First-principles data

r²SCAN+rVV10 gives IrCa₂Sb₂ in C2/m, No. 12 a Ca 3d projected DOS at the Fermi level (states/eV per Ca atom) of 0.31, an Ir 5d projected DOS at the Fermi level (states/eV per Ir atom) of 0.61, a Sb 5s projected DOS at the Fermi level (states/eV per Sb atom) of 0.029 and a Sb 5p projected DOS at the Fermi level (states/eV per Sb atom) of 0.35.

DFT-r2SCAN predicts that PtLaSi₃ in I4mm, No. 107 has a principal EFG component V_zz at the La site of 2.86 ×10²¹ V/m², an EFG asymmetry parameter η at the La site of 0.00, a magnitude of the La quadrupole coupling constant of 14.2 MHz and a highest La NQR frequency of 3.05 MHz.

DFT-r2SCAN predicts that Pt₃ScCa₂Si₄ in P-4m2, No. 115 has a real relative permittivity (n² − k²) at 633 nm of -1.7 and an imaginary part of the relative permittivity at 633 nm of 20.

DFT-r2SCAN gives La4AuO7 in C2/m a number of 2p electrons per oxygen atom in filled states of 4.8 and a centroid of the occupied O 2p PDOS (E_F = 0) of -3.90 eV.

DFT-HSE06 predicts that Na₂SrSiS₃Se in Cm, No. 8 has a theoretical minimum direct band gap of 3.927 eV, a hole effective mass (harmonic mean over directions) of 1.122 m₀, a G_Hill of 17.88 GPa, a modulus of elasticity (Hill average) of 43.20 GPa, a Poisson's ratio (Hill) of 0.208 and a longitudinal wave velocity of the polycrystalline aggregate of 4.027 km s⁻¹.

r²SCAN + spin-orbit coupling gives Cs2UO4 in I4/mmm a SOC-corrected r2SCAN band gap of 1.54 eV.

DFT-PBEsol gives Li₂MgSiSTe₃ in Cm, No. 8 an E_form of -0.7 eV atom⁻¹.

DFT-r2SCAN gives AlZr₅ in P-62m, No. 189 a number of 4d electrons per zirconium atom in filled states of 3.1, a centroid of the occupied Zr 4d PDOS (E_F = 0) of -1.50 eV, a number of 3p electrons per aluminum atom in filled states of 2.4 and a centroid of the occupied Al 3p PDOS (E_F = 0) of -2.32 eV.

r²SCAN with HSE06's shift gives amorphous Si90Ti10 oxide (remark: a learned potential made the glass) a theoretical Tauc gap of 5.370 eV and a n(633 nm) of 1.526.

DFT-r2SCAN gives BeSiP2 in I-42d (remark: signs depend on the cell's orientation) a r63 (electronic contribution) of -1.07 pm/V and a r41 (electronic contribution) of -1.06 pm/V.

DFT-r2SCAN predicts that Pd4SnTe in Cmcm has an absorptive part of the interband relative permittivity at 3 eV of 11 and an absorptive part of the interband relative permittivity at 5 eV of 7.1.

DFT-HSE06 gives KAgOsBr6 in P312 a theoretical smallest direct band-gap energy E_g,dir of 1.30 eV.

r²SCAN+rVV10 gives AgMg(110) deposited on Si-terminated RuSi(111) a work of interfacial separation per unit area of 2.02 J/m^2, an adhesion energy W_ad (capped at twice the metal's surface energy) of 2.02 J/m^2, an angle of contact of 32 degrees and a vertical distance across the interface of 1.97 angstrom.

DFT-r2SCAN gives PtSi in R-3m a bare conduction-electron plasma energy E_p of 7.74 eV, a lowest of the three principal unscreened plasma energies of 7.10 eV, an energy of the lowest plasmon mode of 18.84 eV, a localised surface plasmon Q factor (−ε_1/ε_2) for 633 nm light of 0.53, an absorptance averaged over the solar spectrum in the opaque limit of 31 % and a daylight transmittance of a 10 nm film of 31 %. Experimentally, PtSi (Pnma) has a plasma energy of 3.69 eV (film, IR ellipsometry).

DFT-r2SCAN predicts that Cr₇Mo₆ in R-3m, No. 166 has a 11 component of the elastic stiffness tensor in Voigt notation of 390 GPa, a 12 component of the elastic stiffness tensor in Voigt notation of 242 GPa, a 13 component of the elastic stiffness tensor in Voigt notation of 187 GPa, a 33 component of the elastic stiffness tensor in Voigt notation of 435 GPa, a 44 component of the elastic stiffness tensor in Voigt notation of 66.9 GPa and a 14 component of the elastic stiffness tensor in Voigt notation of 15.1 GPa.

DFT-r2SCAN predicts that Na2PdSe2 in Immm has an electron effective mass m_e* along the b direction of 0.24 m₀, a m_e* along a of 0.25 m₀ and an electron m* (∥ c) of 30 m₀.

DFT-r2SCAN predicts that Ru₃W in P6₃/mmc, No. 194 has a SC gap of 1.5 meV, a relative spread of the superconducting gap of 43 %, a London length λ_L of 48 nm, a SC coherence length (ξ) of 30 nm, a γ (with electron-phonon mass enhancement) of 20 mJ/(K² mol of formula units) and a DOS at E_F summed over both spin channels of 1.12 per eV per atom.

r²SCAN+rVV10 gives Ga₂O₅Se in P2₁/c, No. 14 a magnetic moment per atom of 0.0 μ_B/atom.

PET-OMAD-S (machine-learned potential) predicts that ZrScN in P-6m2, No. 187 (remark: without LO-TO splitting) has a maximum zone-center phonon frequency (no LO-TO splitting) of 583 cm^-1.

DFT-r2SCAN predicts that Sr2Au4Ga3Sn in P-4m2 has a ħω_p of 4.90 eV, a square root of the mean-square Fermi velocity of 7.23 ×10⁵ m/s, a figure of merit ρ_0λ of 15.5 ×10⁻¹⁶ Ω m², a ħω_p,min of 2.97 eV, a largest principal plasma frequency of 5.63 eV and a product of resistivity and electron mean free path along the most favourable axis of 11.5 ×10⁻¹⁶ Ω m².

DFT-r2SCAN gives Pb₃Na₆P₄S₁₆ in R3m, No. 160 (remark: signs depend on the cell's orientation) a piezoelectric stress coefficient e15 of 0.10 C/m², a piezoelectric stress coefficient e22 of 0.22 C/m², a piezoelectric stress coefficient e31 of 0.36 C/m² and a piezoelectric stress coefficient e33 of 0.41 C/m².

DFT-r2SCAN predicts that Mg₃TeO₆ in R-3, No. 148 (spin polarisation off) has an E_form of -2.3 eV atom⁻¹.

DFT-r2SCAN predicts that Cs₂Mo₃O₁₂Te in P6₃, No. 173 has a theoretical nonpolar reference bandgap of 1.33 eV.

r²SCAN+rVV10 gives non-crystalline Si₃₆.₂Sr₅.₄O₁₉.₃N₃₉.₁ (remark: a learned potential made the glass) an average Born effective charge of N of -2.30 e, an average Born effective charge of O of -1.97 e, an average Born effective charge of Si of 3.15 e and an average Born effective charge of Sr of 2.51 e.

DFT-r2SCAN predicts that Y3RuZn in Fmmm has a mean Bader charge on yttrium atoms of 1.33 e, a mean Bader charge on ruthenium atoms of -2.42 e and a mean Bader charge on zinc atoms of -1.58 e.

r²SCAN+rVV10 predicts that U₃NaCs₃S₈ in R-3m, No. 166 has an electron effective mass m* of 4.20 m₀.

r²SCAN+U predicts that FeGeO₃ clinopyroxene has a magnetic moment per atom of 0.0 μ_B/atom.

r²SCAN+rVV10 predicts that I41/amd Mo2N(001) on Fm-3m Ir(100) has an interface separation energy of 4.78 J/m^2, a minimum interfacial distance of 2.14 angstrom and a Φ(film) − Φ(substrate) of -2.05 eV.

DFT (LDA) gives TiCdMg2 in P4/mmm a volume per atom of 18 A^3/atom.

HSE06 + spin-orbit coupling gives hole-type charge carriers in Zr₃HfO₈ in P1, No. 1 a maximum S²σ/τ at room temperature of 12 ×10¹⁰ W/(m K² s), a maximum S²σ/τ at 600 K of 32 ×10¹⁰ W/(m K² s) and a maximum S²σ/τ at 900 K of 45 ×10¹⁰ W/(m K² s).

r²SCAN+U gives VTiF₆ in R-3, No. 148 (T = 600 K) a cutoff frequency for 50% of the phonon heat transport of 94 cm^-1 and a cutoff frequency for 90% of the phonon heat transport of 340 cm^-1.

r²SCAN and PBEsol+U predicts that Cr₄AlAgS₈ in F-43m, No. 216 (remark: signs depend on the cell's orientation) has a piezoelectric coefficient d14 of -2.8 pC/N.